DFT results

baddeleyite (zirconium oxide), Sc_Zr–C_O complex by r2SCAN meta-GGA -> pairing energy for C_O⁺² + Sc_Zr⁻¹ → (C_O-Sc_Zr)⁺¹ (positive if bound) 0.91 eV, pairing energy for C_O⁻² + Sc_Zr⁻¹ → (C_O-Sc_Zr)⁻³ (positive if bound) -0.65 eV
MnEuNaH6 (F-43m) by r2SCAN meta-GGA -> electron band mass 1.50 m₀
Sn2KCsAs2 (P3m1) by r2SCAN meta-GGA -> second-order elastic constant C13 16.12 GPa, second-order elastic constant C33 43.78 GPa, second-order elastic constant C44 17.43 GPa, ν (Hill average) 0.242, speed of sound (longitudinal, polycrystalline) 3.329 km/s, speed of sound (shear waves, polycrystal) 1.942 km/s
Ca2N2F (C2/c), electrons by r2SCAN + SOC (remark: The undoped crystal's own electrons and holes change the coefficient by 10 μV/K or more up to 10²¹ per cm³ at 300 K, up to 10²¹ at 600 K and up to 10²¹ at 900 K, and the second set's often at heavier doping and lower temperature too. Those values, of which some even have their sign reversed, hang on the overlap, and on giving electrons and holes the same relaxation time. r2SCAN can close a real gap. HSE06 gives these bands no gap) -> 300 K Seebeck coefficient when doped to 1e+18 carriers per cubic centimeter -1 μV K⁻¹, 300 K Seebeck coefficient when doped to 1e+19 carriers per cubic centimeter -1 μV K⁻¹, 300 K Seebeck coefficient when doped to 1e+20 carriers per cubic centimeter 0 μV K⁻¹, 300 K Seebeck coefficient when doped to 1e+21 carriers per cubic centimeter 1 μV K⁻¹
Al5Ni (P-3m1) by r2SCAN meta-GGA -> second-order elastic constant C33 196.5 GPa, second-order elastic constant C44 43.35 GPa, ν (Hill average) 0.317, speed of sound (longitudinal, polycrystalline) 6.761 km/s, speed of sound (shear waves, polycrystal) 3.501 km/s, Debye temperature (elastic) 476.7 K
hexagonal cadmium(II) sulfide, point defect Cd_i by DD-RSH-CAM (remark: further charges may be stable) -> PL FWHM (300 K, hole capture, initial charge +1) 0.43 eV
Ru3Ti2Sb2 (R3m) by r2SCAN meta-GGA (remark: signs depend on the cell's orientation) -> linear electro-optic coefficient r33 -1.11 pm/V, linear electro-optic coefficient r51 0.72 pm/V, linear electro-optic coefficient r13 0.32 pm/V, linear electro-optic coefficient r22 -0.26 pm/V
Pb8MnSi6O21 (R-3c) by r2SCAN+U -> valence band effective density of states Nv at 300 K 5.8e+20 cm^-3, VB1–VB2 splitting in the spin channel of the VBM 0.00 eV, energy offset to the valence-band maximum of the other spin channel 0.63 eV
WZ gallium(III) arsenide by PET-OMat-S (machine-learned potential) -> cell volume per atom 23.8 Å³/atom; vs measured: GaAs (F-43m): volume = 22.59 Å³/atom (diffraction)
YTlSSe (P-6m2), -3.6% uniaxial strain along [0001], other dimensions held by DFT (PBEsol) (remark: without LO-TO splitting) -> highest Γ-point phonon frequency 283 cm-1
Sc2FeNiC (P4/mmm) by r2SCAN meta-GGA -> principal EFG component Vzz at the Ni site 2.22 ×10²¹ V/m², ηQ(Ni) 0.00, magnitude of the Ni quadrupole coupling constant 8.70 MHz, frequency of the uppermost Ni NQR line 4.35 MHz, principal EFG component Vzz at the C site -2.12 ×10²¹ V/m², ηQ(C) 0.00
PdRa2O4 (I4/mmm) by r2SCAN meta-GGA -> DOS(EF) (with SOC) 0.47 per eV per atom
BaCaS2O8 (P-3m1) by r2SCAN meta-GGA -> cell volume per atom 15.9 Å³/atom
Sr3Cu2O5 (Immm) by r2SCAN meta-GGA -> energy above the convex hull 3 meV atom⁻¹, cohesive energy 4.90 eV/atom, calculated density 5.59 g/cm³
Cs3AtO4 (Imm2) by HSE06 hybrid DFT -> calculated band-gap energy 3.17 eV
SbAsO4 (I41/a) by rev-vdW-DF2 -> electron band mass 0.60 m₀
PuBr3Cl (Imma) by HSE06 hybrid DFT -> calculated direct gap Eg^dir 1.77 eV
Sr2RaTe3 (P-3m1) by r2SCAN+rVV10 -> average net Bader charge per Ra atom 1.43 e, average net Bader charge per Sr atom 1.49 e, average net Bader charge per Te atom -1.47 e
NdP5 (P21/m) by r2SCAN shifted to the HSE06 gap -> refractive index at 589 nm for light polarized along c 3.45, RI at 589 nm (along b) 3.79, refractive index n at 589 nm for polarisation normal to (100) 3.81
MoVTa3 (C2/m) by r2SCAN meta-GGA -> average net Bader charge per Ta atom 0.13 e, average net Bader charge per V atom 0.40 e, average net Bader charge per Mo atom -0.81 e
ZnPd4Sc3 (R-3m) by r2SCAN meta-GGA -> 3d orbital population per Sc atom (occupied states) 1.8, occupied Sc 3d band center relative to the Fermi level -2.56 eV, 4d orbital population per Pd atom (occupied states) 9.3, occupied Pd 4d band center relative to the Fermi level -3.62 eV, 3d orbital population per Zn atom (occupied states) 10, occupied Zn 3d band center relative to the Fermi level -7.28 eV
Fd-3m LiGa(111) on Fm-3m K2O(111) by r2SCAN+rVV10 (remark: this method failed a lab check: work of separation) -> ideal work of separation (W_sep) 1.16 J/m^2
fluorite calcium fluoride, V_Ca–Na_Ca complex by PBE0 (remark: Na_Ca–v_Ca(-3) may not be converged) -> pairing energy for Na_Ca⁻¹ + V_Ca⁻² → (Na_Ca-V_Ca)⁻³ (positive if bound) -1.03 eV
Sn4Pd2Ni (R-3m) by r2SCAN with the coupling to phonons -> linear specific heat coefficient at the r2SCAN level 7.25 mJ/(mol K²)